First-principles data

Hf-Ti-Al compound HfTiAl (P6_3/mmc) by DFT-r2SCAN => cell volume per atom 18.1 A^3/atom
Al4CN2Se (I-42m) by DFT-PBEsol => cell volume per atom 13.2 A^3/atom
sodium cadmium tin bromide (Na2CdSnBr6) (R3) by r²SCAN+rVV10 => cell volume per atom 30.0 A^3/atom
A15 vanadium-gallium (Pm-3n) by GAM => cell volume per atom 13.7 A^3/atom
La-Ni-Ir-Zn compound La3NiIr2Zn3 (P-62m) by DFT-r2SCAN => cell volume per atom 20.5 A^3/atom
cinnabar-type mercury selenide by DFT (LDA) => cell volume per atom 24.3 A^3/atom; vs observed: HgSe (F-43m): volume = 27.98 Å³/atom (diffraction)
alpha-La2WO6 by DFT-HSE06 => cell volume per atom 15.0 A^3/atom; vs observed: volume = 15.04 Å³/atom (298 K, diffraction)
zinc beryllium sulfide (ZnBeS2) (Pmn2_1) by DFT-r2SCAN => cell volume per atom 16.9 A^3/atom
Ta-Fe-Al compound TaFe2Al (P4/mmm) by DFT-PBEsol => cell volume per atom 12.7 A^3/atom
BaHN (I4mm) by DFT-PBEsol => cell volume per atom 16.8 A^3/atom
Ga3AlP2Sb2 (P3m1), [11-20] axis strained uniaxially by +1% by optPBE-vdW => cell volume per atom 25.8 A^3/atom
Pt2SSeTe2 (Cm) by rVV10 => cell volume per atom 23.1 A^3/atom